First-principles data

KMoPb6S24 (#6) by r²SCAN+rVV10 → net magnetic moment μ 0.04 μ_B/atom
junction between gallium nitride and InAlN (In fraction 0.1875), pseudomorphic on GaN(10−10) by HSE06+SOC → Ec(In0.1875Al0.8125N) - Ec(GaN) 0.216 eV, calculated Eg(GaN) 3.222 eV, calculated Eg(In0.1875Al0.8125N) 3.589 eV
Al9Gd2Ir3 (#63) by r2SCAN → largest spin magnetic moment in an atom-centered sphere 7.13 Bohr magnetons, relative energy of the lowest-lying non-altermagnetic spin structure (lowest altermagnet taken as zero) -1.5 meV per magnetic atom
Al3TiZr2 (#194) by r2SCAN → orbital-resolved DOS at EF for Zr 4d (eV⁻¹ per Zr atom) 1.02, orbital-resolved DOS at EF for Ti 3d (eV⁻¹ per Ti atom) 1.75, orbital-resolved DOS at EF for Al 3p (eV⁻¹ per Al atom) 0.21
GaAl3N2Sb2 (P-4m2) by PET-MAD-S 1.6 (machine-learned potential) (remark: without LO-TO splitting) → highest optical phonon frequency at Γ 697 cm⁻¹
Dy2GeO5 (#15) by r2SCAN → single-crystal elastic constant C46 16.0 GPa
Al2O7Si2 (#12) by r2SCAN → dimensionless Fröhlich coupling strength for electrons 2.42, conduction-band polaron binding energy 190 meV, effective mass of the electron polaron 0.69 m_0, ⟨ħω_LO⟩ 76 meV
Ga2PdPtZr2(11-20) surface (#187), 6.7 Å film by MACE-MPA-0 (machine-learned potential) → E_surf 1.61 J/m²
Bi2N3S2Sc6 (#164) by r2SCAN → crystal density 5.84 g/cm³, cohesive energy (E_coh) 5.49 eV atom⁻¹, density of states at the Fermi energy 0.293 per eV per atom
Ag5CuPt2 (#139) by r2SCAN → crystal density 12.89 g/cm³, mean nearest-neighbour (NN) spacing 2.804 Å, a 5.607 Å, c-axis length 8.139 Å, mean separation ⟨d⟩ between copper and its 12 closest neighbors 2.828 Å, mean separation ⟨d⟩ between silver and its 12 closest neighbors 2.828 Å
pyrochlore Er2O7Sn2 by PBEsol → a 10.35 Å; vs lab value: a = 10.35 Å (powder)
BPSe4 (I-4) by r²SCAN shifted to the HSE06 gap → calculated onset energy in excess of the band gap Eg 0.77 eV, E_onset (direct absorption, α = 10/μm) 3.23 eV, absorption coefficient at 589 nm from direct transitions 0.00 per μm, ideal PCE at 0.5 μm absorber thickness (direct transitions only) 6.2 %
hexagonal YGaO3 (P63cm) by r2SCAN (remark: signs depend on the cell's orientation) → linear electrooptic coefficient r33 (ionic term) -0.41 pm/V, linear electrooptic coefficient r51 (ionic term) 0.25 pm/V, linear electrooptic coefficient r13 (ionic term) 0.11 pm/V
Hg3MgS5SeZn2 (#8) by r2SCAN → mean separation ⟨d⟩ between zinc and its 4 closest neighbors 2.368 Å, mean separation ⟨d⟩ between mercury and its 4 closest neighbors 2.576 Å
Ba(SCN)Cl (P21/m), electrons by HSE06+SOC → absolute Seebeck coefficient S(T = 900 K) at doping level N = 1e+18 cm⁻³ -755 μV K⁻¹, absolute Seebeck coefficient S(T = 900 K) at doping level N = 1e+19 cm⁻³ -557 μV K⁻¹, absolute Seebeck coefficient S(T = 900 K) at doping level N = 1e+20 cm⁻³ -360 μV K⁻¹, absolute Seebeck coefficient S(T = 900 K) at doping level N = 1e+21 cm⁻³ -171 μV K⁻¹
Cl8Fe2Pu (#12) by r²SCAN+U+rVV10 → Bader volume averaged over Fe sites 12.7 Å3, Bader volume averaged over Pu sites 18.7 Å3, Bader volume averaged over Cl sites 31.3 Å3
AlCoIrTi (#99), nickel atom occupying an iridium lattice site, 1 in 8 by HSE06 (remark: doubtful: it includes the strain energy of another functional's geometry) → substitutional energy 1.00 eV
MnScInSe3 (Cmcm) by r²SCAN+rVV10 → electric field gradient Vzz at Mn -4.48 ×10²¹ V/m², η of the EFG at Mn 0.02, magnitude of the Mn quadrupole coupling constant 35.7 MHz, position of the highest-frequency peak in the manganese NQR spectrum 10.7 MHz, electric field gradient Vzz at Sc 2.14 ×10²¹ V/m², η of the EFG at Sc 0.05
ZrMnPt6 (P4/mmm) by r2SCAN → net magnetization 0.46 T, Fermi-level spin polarization 2 %
CaGa2Ir2 (#139), 193Ir Mössbauer resonance by r2SCAN → δIS (Ir, rel. to Ir metal) -0.34 mm/s
CrKMo2O8 (#164) by r²SCAN+U → average volume per atom 16.2 Å³/atom
Au7Ni (I4/mmm) by HSE06 → second-order elastic constant C33 168.9 GPa, second-order elastic constant C44 38.21 GPa, ν (Hill average) 0.429, aggregate compressional wave velocity VP 3.180 km s⁻¹, polycrystalline shear wave velocity 1.123 km s⁻¹, Debye temperature ΘD from the average sound velocity 148.6 K
η-AuSn4 (#68), +1.6% uniaxial strain along [001], other dimensions held by r2SCAN → min. optical phonon freq. at Γ (imag. as negative) 30.82 cm⁻¹
Cu2FeSiS4 (Pmn21) by r²SCAN and HSE06 → single-crystal elastic constant C11 137 GPa, single-crystal elastic constant C12 62.3 GPa, single-crystal elastic constant C13 53.5 GPa, single-crystal elastic constant C22 130 GPa, single-crystal elastic constant C23 54.0 GPa, single-crystal elastic constant C33 164 GPa
dolomite-type B2BaO6Ti by a search for surface states (r²SCAN) (remark: may differ on a face or cut of like energy) → calculated extent of unoccupied surface states into the band gap 0.01 eV, calculated band gap narrowing due to occupied surface states 0.37 eV, calculated total in-gap energy width of surface states 0.38 eV
V4Mo (R-3m), at 4 GPa by r2SCAN → min. optical phonon freq. at Γ (imag. as negative) 215.4 cm⁻¹
wolframite-type GaO4Ta, tantalum antisite on the gallium site by r²SCAN with HSE06 band edges → unpaired-electron count n_unp at a net charge of +2 0.00, unpaired-electron count n_unp at a net charge of +1 1, unpaired-electron count n_unp at a net charge of 0 2
Br2NbO (#5) by r²SCAN+rVV10 shifted to the HSE06 gap → long-wavelength refractive index 2.38, clamped-ion dielectric permittivity ε(∞) 5.64, RI at 589 nm 2.60, Δn (long-wavelength limit) 0.405, birefringence Δn at 589 nm 0.649, E_onset (direct absorption, α = 1/μm) 2.11 eV
Ce2Cs2Se6Zr (#12) by r²SCAN+rVV10 → electron DOS effective mass 1.1 m_0, NC (300 K) 3e+19 cm⁻³, energy separation to the next conduction band of the same spin 0.18 eV, DOS effective mass m*_DOS (holes) 32 m_0, effective density of states at the valence band edge at 300 K 4.5e+21 cm⁻³, splitting between the top valence band and the next same-spin band 1.47 eV
O3Sn2 (#148), n-type carriers by r²SCAN+SOC → maximum PF/τ at 300 K 36 ×10¹⁰ W/(m K² s), maximum PF/τ at 600 K 67 ×10¹⁰ W/(m K² s), maximum PF/τ at 900 K 83 ×10¹⁰ W/(m K² s)
Nb8Ta3 (#12) by r2SCAN → perceptual lightness L* 76, CIE 1976 a* coordinate 2, b* (CIELAB color) -3, C*ab 4
Y2MoO6(010) on a rhombohedral molybdenum disulfide (0001) substrate by r²SCAN+rVV10 → work of interfacial separation 0.335 J/m², minimum interfacial distance 2.93 Å, interface dipole Δ 0.0702 eV